Within r²SCAN+SOC, NiPtO4 [No. 164] (-3% uniaxial strain along [0001]) is found to have a calculated energy band gap of 0.34 eV.
Within HSE, a (11-20)-oriented Sc2AsTe surface [No. 194] (3.9 Å film) is found to have a calculated energy band gap of 0.00 eV.
LiGaCrO4 [No. 15] was studied in HSE, where its calculated energy band gap equals 2.19 eV.
As measured, unstrained NiPSe3 (C2/m) has an optical gap of 1.2 eV. Within HSE, NiPSe3 [C2/m] (+3.6% biaxial strain in the (001) plane) (remark: not the ground state) is found to have a calculated energy band gap of 1.65 eV.
Within HSE, MgFe2NbO6 [No. 1] is found to have a calculated energy band gap of 1.98 eV.
MgZnPtO4 [No. 74] was studied in GW (G₀W₀@r²SCAN), where its calculated energy band gap equals 3.02 eV.
Within HSE, HfTaSeS3 [No. 6] is found to have a calculated energy band gap of 0.00 eV.
Within GGA-PBEsol, Ba4SSe3 [No. 65] is found to have a calculated energy band gap of 1.86 eV.
KSO2Br [Pmmn] was studied in r²SCAN+rVV10, where its calculated energy band gap equals 1.97 eV.
Within G0W0 with spin-orbit coupling, Ba3Sb2O8 [No. 166] is found to have a calculated energy band gap of 5.55 eV.
Within HSE, La2AgPt5Al4 [Cmmm] is found to have a calculated energy band gap of 0.00 eV.
Within HSE, PdPtAgBi [No. 216] is found to have a calculated energy band gap of 0.00 eV.
Within HSE, Na2ZnSn3 [No. 26] is found to have a calculated energy band gap of 0.00 eV.
Within HSE, MgBe6N4 [No. 164] is found to have a calculated energy band gap of 0.22 eV.
MgSn3C4N8 [No. 166] was studied in DSH, where its calculated energy band gap equals 1.56 eV.
Pb2ZnWO6 [No. 87] was studied in HSE, where its calculated energy band gap equals 3.40 eV.
CaAg2Sn [No. 59] was studied in HISS, where its calculated energy band gap equals 0.00 eV.
CsRbHCl [No. 160] was studied in evGW0@r²SCAN, where its calculated energy band gap equals 6.15 eV.
Pt6SiGe3 [No. 12] (+0.8% uniaxial strain along [100]) was studied in HSE, where its calculated energy band gap equals 0.00 eV.
Within rVV10, a two-dimensional (2D) nanosheet of SnZnS2 (two layers, parallel, S over S) is found to have a calculated energy band gap of 0.00 eV.
Ga3BN2P2 [No. 156] was studied in HSE, where its calculated energy band gap equals 0.00 eV.
When CrNbO4 (alloy, P42/mnm) is measured, the band gap is 2.39 eV (UV-vis diffuse reflectance). Within HSEsol, CrNbO4 [P-1] is found to have a calculated energy band gap of 2.96 eV.
Within HSE, NaInSe2 [No. 164] (-1% biaxial strain in the (0001) plane) is found to have a calculated energy band gap of 1.98 eV.
Within HSE, ScIn4Cl7 [No. 12] is found to have a calculated energy band gap of 2.50 eV.
Within LDA+U, Ag2MnWO6 [No. 146] is found to have a calculated energy band gap of 1.31 eV.
NbMo [No. 227] was studied in HSE03, where its calculated energy band gap equals 0.00 eV.
a (11-20)-oriented MgZrO3 surface [No. 148] (5.3 Å film) was studied in HSE, where its calculated energy band gap equals 5.58 eV.
CuIn2AsSe2 [No. 119] was studied in HSE, where its calculated energy band gap equals 0.52 eV.
Experiment gives CaAlSiN3 (orthorhombic, Cmc21) a band gap of 4.91 eV. CaAlSiN3 [No. 9] (on the r2SCAN structure) was studied in G₀W₀@r²SCAN, where its calculated energy band gap equals 5.63 eV.
KCuHgF6 [No. 149] was studied in r²SCAN, where its calculated energy band gap equals 1.83 eV.
SbAl4PAs4 [No. 44] (at 6 GPa) was studied in HSE, where its calculated energy band gap equals 0.00 eV.
MnCoGe [No. 194] was studied in WC, where its calculated energy band gap equals 0.00 eV.